When La3AlN (Pm-3m, Z = 1, X-ray diffraction) is measured, the unit-cell volume is 132 Å³.